{"formula": "RbAuThTe3", "sg": "Cmcm", "xc": "r2SCAN+rVV10", "electron density of states mass [m_e]": 1.5, "effective density of conduction states at 300 K [per cm³]": 4.5e+19, "distance to the next conduction band [eV]": 0.00, "hole mass [m_e]": 0.55, "hole density of states mass [m_e]": 0.96, "effective density of valence states at 300 K [per cm³]": 2.3e+19}
{"formula": "3R-AgInO2", "xc": "PET-OMat-S (machine-learned potential)", "volume [Å³ per atom]": 15.4, "experiment": "volume = 14.63 Å³/atom (diffraction)"}
{"formula": "orthorhombic CrNiAs", "sg": "Pnma", "xc": "DFT-r2SCAN", "electrons per atom (filled shells, Cr 3d)": 5.1, "band centre from the Fermi level (filled shells, Cr 3d) [eV]": -2.08, "electrons per atom (filled shells, Ni 3d)": 8.9, "band centre from the Fermi level (filled shells, Ni 3d) [eV]": -2.20, "electrons per atom (filled shells, As 4s)": 1.6, "band centre from the Fermi level (filled shells, As 4s) [eV]": -12.64}
{"formula": "monoclinic La2Co2Ge", "sg": "C2/c", "xc": "DFT-HSE06", "theoretical band gap [eV]": 0.00}
{"formula": "monoclinic BaAg2GeSe2S2", "sg": "C2", "xc": "r2SCAN and r2SCAN+rVV10", "electronic permittivity": 6.55, "ionic permittivity": 5.20, "refractive index": 2.56, "birefringence": 0.224, "reflectance below the gap": 0.192, "electronic polarisability [Å³ per formula unit]": 30.8}
{"formula": "Ce2I3Br2", "sg": "C2/m", "xc": "r2SCAN+U", "net magnetic moment [μB per atom]": 0.43}
{"formula": "LaCuNb2O7", "sg": "P4/mmm", "xc": "DFT-r2SCAN", "bulk modulus [GPa]": 147}
{"formula": "tetragonal Hf2FePdP2", "sg": "P-4m2", "xc": "TPSS", "hole mass (harmonic mean over directions) [m_e]": 0.847}
{"formula": "cubic W3Rh", "sg": "Pm-3n", "xc": "SevenNet-0 (machine-learned potential)", "longitudinal speed of sound in a polycrystal [km/s]": 5.120, "transverse speed of sound in a polycrystal [km/s]": 2.191, "elastic Debye temperature [K]": 294.1}
{"formula": "monoclinic AgSnVO5", "sg": "C2/c", "case": "(1 1 -2) face, top layer O, then O and AgVO", "xc": "DFT-r2SCAN", "outer atoms move out from slab middle (O) [Å]": 0.22}
{"formula": "VPt3/GaN(0001) metal-semiconductor junction", "xc": "DFT-r2SCAN", "interface energy [J/m²]": 1.21}
{"formula": "orthorhombic SrCaZnAs2", "sg": "Cmc21", "xc": "DFT-r2SCAN", "band gap's slope at 300 K (by thermal expansion) [meV/K]": 0.07, "band gap's zero point shift (by thermal expansion) [meV]": 8, "band gap's shift at 300 K (by thermal expansion) [meV]": 26}
{"formula": "layered hexagonal MgMoN2", "case": "Mo_i", "xc": "r2SCAN with HSE06 band edges", "emission width at 300 K (hole capture at charge 0) [eV]": 0.24}
{"formula": "KCeON", "sg": "R3m", "xc": "DFT-r2SCAN", "field gradient Vzz (O) [×10²¹ V/m²]": 0.71, "field gradient's asymmetry (O)": 0.00, "quadrupole coupling size (O) [MHz]": 0.441, "highest NQR line (O) [MHz]": 0.132, "field gradient Vzz (N) [×10²¹ V/m²]": 1.56, "field gradient's asymmetry (N)": 0.00}
{"formula": "rhombohedral Sn3WSe8", "sg": "R-3m", "xc": "rMS-RPBEl", "theoretical band gap [eV]": 0.00}
{"formula": "TaNiPt2", "sg": "Pmmn", "xc": "Eliashberg theory (on r2SCAN's linear response, with PBEsol's spin-orbit correction)", "Sommerfeld coefficient γ in r2SCAN, with any correction for spin-orbit coupling [mJ/(mol K²)]": 5.89, "superconducting temperature by anisotropic Eliashberg theory in r2SCAN, with any correction for spin-orbit coupling [K]": 0.0, "electron-phonon coupling λ": 0.272, "superconducting temperature by isotropic Eliashberg theory in r2SCAN, with any correction for spin-orbit coupling [K]": 0.0, "product of λ and the phonons' mean square energy in r2SCAN, with any correction for spin-orbit coupling [meV²]": 81, "logarithmic mean energy of the phonons that couple [meV]": 15.2}